Calculated properties

GGA-PBEsol predicts that TiMo$_2$Al intermetallic (P4/mmm) has an atomic volume of 15.4 Å³ per atom. r²SCAN gives Ti$_2$IrAu intermetallic (I4/mmm) (no spin) an atomic volume of 15.5 Å³ per atom. As measured, MgH2O2 (P-3m1) has a bulk modulus of 36.7 GPa (brucite (CdI2-type, trigonal), single crystal, 300 K, Brillouin spectroscopy). PBE+D3(BJ) predicts that brucite MgH$_2$O$_2$ has a K$_0$ of 57 GPa. Experimentally, NbCo2 (Fd-3m) has a volume of 12.95 Å³/atom (diffraction). GGA-PBE gives NbCo$_2$ intermetallic (I4$_1$/amd) an atomic volume of 12.7 Å³ per atom. r²SCAN gives calcium tin selenide (CaSnSe$_2$) (R$\bar{3}$m) an ε$_∞$ of 8.70, a lowest Γ-point optical vibrational wavenumber of 48 cm^-1, a highest optical phonon frequency for q → 0 including the nonanalytic term of 243 cm^-1 and a mean infrared-active phonon frequency of 53 cm^-1. Experiment gives Li2NiF4 (inverse spinel, Fd-3m) a density of 3.44 g/cm³. r²SCAN predicts that Li2NiF4 (P4122) has a density ρ of 3.51 g/cm³, an energy above the convex hull of competing phases of 3 meV per atom and a cohesive energy of the solid of 4.39 eV atom⁻¹. PET-MAD-S 1.6 (machine-learned potential) gives hafnium tungsten aluminum carbide (Hf$_3$WAl$_2$C$_2$) (P3m1) a lowest zone-center optical phonon frequency (negative if imaginary) of 58.41 cm^-1. r2SCAN+rVV10 predicts that the (100) facet of Cu$_3$TaTe$_2$Se$_2$ (Cmm2) has a VBM depth below vacuum (semi-local functional) of 4.53 eV and a depth of the conduction band minimum below the vacuum level in semilocal DFT of 3.26 eV. r²SCAN gives HfAuIn intermetallic (F$\bar{4}$3m) a formation energy of -0.52 eV atom⁻¹. r²SCAN gives calcium niobium oxide (CaNb$_3$O$_6$) (Immm) a density ρ of 5.65 g/cm³, an energy above the convex hull of competing phases of 12 meV per atom and a cohesive energy of the solid of 6.72 eV atom⁻¹. Experimentally, Hf (P63/mmc) has a bulk modulus of 108.5 GPa (Voigt-Reuss-Hill average from elastic constants). GGA-PBEsol predicts that fcc hafnium has a K$_0$ of 109 GPa. GGA-PBE gives hafnium tin oxide (HfSnO$_4$) (Cmmm) a formation energy of -2.59 eV atom⁻¹. vdW-DF2 gives strontium nitride chloride (Sr$_2$NCl) (R$\bar{3}$m) (remark: without LO-TO splitting) a highest optical phonon frequency at Γ of 380 cm^-1. rev-vdW-DF2 gives a sheet of SnGeSe$_2$ (P2$_1$/m) (2 layers) a cleaving energy of 0.44 J/m². In experiments on unstrained ZnS (β, F-43m), the band gap is 3.54 eV (300 K). PBE0@PBE gives cubic zinc sulfide (-0.8% biaxial strain in the (001) plane) a calculated band-gap energy of 4.18 eV. HSE predicts that (ClO$_2$F)$_2$(Cl$_2$)(ClF$_3$)$_2$ (P$\bar{1}$) has a calculated minimum vertical gap between the valence and conduction bands of 3.05 eV. r2SCAN+rVV10 gives Sr2(CN2)F2 (P-3m1) (remark: without LO-TO splitting) a highest optical phonon frequency at Γ of 2120 cm^-1. PET-OMat-S (machine-learned potential) predicts that fluorite-type platinum dialuminide (at 1.5 GPa) (remark: without LO-TO splitting) has a highest optical phonon frequency at Γ of 275 cm^-1. GGA-PBE gives the (1 0 0) surface plane of ordered In0.25Ga0.25Al0.5N (I-4) (9.2 Å thick film) a surface EA of 4.28 eV. Experiment gives AuCu (P4/mmm) a volume of 14.39 Å³/atom (diffraction). r²SCAN gives L10 AuCu (P4/mmm) an atomic volume of 14.5 Å³ per atom. r2SCAN+rVV10 gives Mg$_9$Se$_8$I$_2$ (P$\bar{3}$m1) a static dielectric constant κ of 12.1. PBEsol+DMFT at 600 K, paramagnetic gives ruthenium niobium oxide (RuNbO$_4$) (I4$_1$md) (double counting: following, kelvin: 600) a DMFT spectral gap in the paramagnetic state of 0.0 eV, a DMFT long-time local moment along one axis in the paramagnetic state, maximum over sites of 0.7 μB and a maximum instantaneous local moment along a single axis (DMFT) of 1.45 μB. an estimate of Eu²⁺'s light (r2SCAN+U ΔSCF and a learned potential's force constants) gives Ba2InTaO6 (Fm-3m) a predicted Stokes shift ΔS for Eu²⁺ of 0.17 eV and an estimated FWHM of the Eu²⁺ emission band at 300 K of 173 meV. r²SCAN gives titanium zirconium carbide (Ti$_2$ZrC$_3$) (I4/mmm) (remark: doubtful: it includes the strain energy of another functional's geometry) a formation energy of -0.96 eV atom⁻¹. Measurements on CoSbS (P213) find a density of 7.08 g/cm³ (ullmannite type, high-pressure modification, 298 K, X-ray density). r²SCAN gives cobalt antimony sulfide (CoSbS) (P2$_1$3) a density ρ of 7.12 g/cm³, an energy above the convex hull of competing phases of 21 meV per atom and a cohesive energy of the solid of 3.76 eV atom⁻¹. r²SCAN gives TiWCo$_6$ intermetallic (P$\bar{6}$m2) an elastic constant C$_{33}$ of 537.5 GPa, an elastic constant C$_{44}$ of 126.2 GPa, a polycrystalline Poisson's ratio ν (Hill average) of 0.277, a polycrystalline longitudinal sound velocity of 6.550 km s⁻¹, an aggregate shear-wave velocity V$_S$ of 3.640 km s⁻¹ and an elastic-constant Debye temperature T$_D$ of 540.0 K. HSE gives SrHfGeO$_5$ (C2/c) a formation energy of -2.87 eV atom⁻¹. GGA-PBEsol gives Heusler TiRu$_2$Al (on the lattice of WRu2Al) an average nearest-neighbor distance of 2.629 angstrom and an avg. NN distance at the Ti site (8 neighbors) of 2.629 angstrom. r2SCAN+rVV10 predicts that CdP2 (Pna21) has a net spin moment of 0.00 μ_B/atom. Experiment gives unstrained AlH3 (R-3c) an optical gap of 3.72 eV (powder, UV-vis diffuse reflectance absorption edge). GW (G0W0@PBE) predicts that α-aluminum hydride (-0.75% biaxial strain in the (0001) plane) has a calculated minimum direct band gap of 4.710 eV. r2SCAN+rVV10 predicts that rubidium auride (RbAu) (Pnma) has a formation energy of -0.26 eV atom⁻¹. r2SCAN, of the electrons alone gives BiPSe$_2$S$_2$ (P$\bar{1}$) a refractive index n of 2.754 and a Δn of 0.697.